Calculated properties

Measurements on HfSe3 (P21/m) find a band gap of 1.02 eV. When HfSe₃ (hafnium triselenide) (P2₁/m) is calculated with HSE06+D3(BJ), the calculated E_gap is 0.59 eV.
In the lab, unstrained YN (Fm-3m) shows a band gap of 1.5 eV. When B1 yttrium(III) nitride (strained +1.2% in shear between [001] and [110]) is calculated with HSE06, the calculated E_gap is 1.05 eV.
When AgGaMgSe₃ (Cm) is calculated with HSE06, the calculated E_gap is 1.29 eV.
We ran HSE06 on Bi₃NpRb₃S₈ (R3̄m) and found that its calculated E_gap is 2.26 eV.
We ran HSE06 on BeCu₃O₄ (P4̄3m) and found that its calculated E_gap is 0.00 eV.
We ran PBEsol on CoMg₄STe₄ (I4̄) and found that its calculated E_gap is 0.44 eV.
We ran DD-r²SCANH with spin-orbit coupling on calcite-type gallium orthoborate (using the r²SCAN-relaxed structure) and found that its calculated E_gap is 7.92 eV.
We ran RS-DDH on NaCdIrH6 (F-43m) (on the lattice of NaMgIrH6) and found that its calculated E_gap is 4.99 eV.
When unstrained MgSe (zincblende, F-43m) is measured, the band gap is 4.0 eV. When NiAs-type magnesium selenide (P6₃/mmc) (under biaxial strain of +1% in the (0001) plane) is calculated with HLE17, the calculated E_gap is 3.02 eV.
We ran HSEsol on MoSeTe (P3̄m1) and found that its calculated E_gap is 0.00 eV.
We ran HSEsol on Al₂MoW (P4mm) and found that its calculated E_gap is 0.00 eV.
When the Pb₄SSe₂Te (112̄0) surface (R3m) (t_film = 10.8 Å) is calculated with r2SCAN, the calculated E_gap is 0.96 eV.
Experiment gives CaCuO2 (P4/mmm) a band gap of 1.5 eV. When CaCuO₂ (P2₁/m) is calculated with HSE06, the calculated E_gap is 3.02 eV.
Measurements on GaS (3-layer polytype, R-3m) find a band gap of 2.55 eV (film, room-temperature photoluminescence). When GaS (gallium monosulfide) (R3̄m) is calculated with GW (G0W0@r²SCAN), the calculated E_gap is 2.87 eV.
When HfNi₂Si₂ (I4/mmm) is calculated with PBEsol+SOC, the calculated E_gap is 0.00 eV.
When Al₂AsGa₂N₃ (Cm) is calculated with r2SCAN, the calculated E_gap is 0.00 eV.
When the Al₂GeSnSr₃ (100) surface (Imm2) (t_film = 10.8 Å) is calculated with PBEsol, the calculated E_gap is 0.00 eV.
We ran HSE06 on a chemically disordered alloy of Ag₀.₅Cu₀.₅AlS₂ (I4̄2d) and found that its calculated E_gap is 3.00 eV.
When C₈H₂O₄F₄·2H₂O (P2₁/c) is calculated with HSE06, the calculated E_gap is 4.01 eV.
When CaMnO₁₂P₃Ti (Cc) is calculated with HSE06, the calculated E_gap is 2.56 eV.
We ran HSE06 on CrNaRbSe₂ (P2₁/m) and found that its calculated E_gap is 2.66 eV.
We ran HSE06 on AlCuSSe (Cc) (ordered, space group P1, 67% unlike pairs) and found that its calculated E_gap is 2.71 eV.
When AlCu₂InS₂SeTe (P1) (superlattice period 3 + 3) is calculated with HSE06, the calculated E_gap is 1.67 eV.
We ran HSE06 on Ag₂O₁₂P₄Sr (P4/nbm) and found that its calculated E_gap is 4.61 eV.
We ran sX-LDA on Ag₂CdSe₄Si (Pmn2₁) and found that its calculated E_gap is 1.25 eV.
We ran HSE06 on Pd₈STe (P4̄) (strained +4.5% in shear between [110] and [001]) and found that its calculated E_gap is 0.00 eV.
We ran HSE12 on Ce₂Ir₃PdSi₄ (P4̄m2) (at 5 GPa) and found that its calculated E_gap is 0.00 eV.
When F₄Rb₅Sn (I4̄) is calculated with HSE06, the calculated E_gap is 2.59 eV.
When Cs₇Fe₄S₈ (Cc) is calculated with HSE06, the calculated E_gap is 1.88 eV.
We ran r2SCAN on B₂Fe₄Sc (Cmmm) and found that its calculated E_gap is 0.00 eV.
When the (11-20) surface of Sc2SbTe (R-3m) (4.1 Å film) is calculated with HISS, the calculated E_gap is 0.00 eV.
We ran HISS on Pd₂YZn (Fm3̄m) and found that its calculated E_gap is 0.00 eV.